Simulation summary

compound	space group	theory	result	measured
SiS2	P21/c	r2SCAN+rVV10	rate of change of the band gap with pressure -67.0 meV/GPa; calculated dE_g/d ln V 1.04 eV; calculated slope of the minimum direct gap vs. ln(V/V_0) 1.14 eV; bulk modulus of elasticity 15.5 GPa	-
cubic Hg3Te2Br2	I213	r2SCAN+rVV10	rate of change of the band gap with pressure -168 meV/GPa; calculated dE_g/d ln V 3.81 eV; calculated slope of the minimum direct gap vs. ln(V/V_0) 3.14 eV; bulk modulus of elasticity 22.7 GPa	-
cubic ZnSO4 (anhydrous zinc sulfate)	F-43m	r2SCAN meta-GGA	rate of change of the band gap with pressure 114 meV/GPa; calculated dE_g/d ln V -9.00 eV; calculated slope of the minimum direct gap vs. ln(V/V_0) -9.01 eV; bulk modulus of elasticity 79.0 GPa	-
monoclinic Sr2MnO4	P21/c	r2SCAN+U	rate of change of the band gap with pressure 9.5 meV/GPa; calculated dE_g/d ln V -0.75 eV; calculated slope of the minimum direct gap vs. ln(V/V_0) -0.93 eV; logarithmic volume derivative of the magnetic moment 0.16; bulk modulus of elasticity 78.9 GPa	Sr2MnO4 (layered perovskite, I4/mmm): bulk modulus 129 GPa (quoted from earlier high-pressure experiment)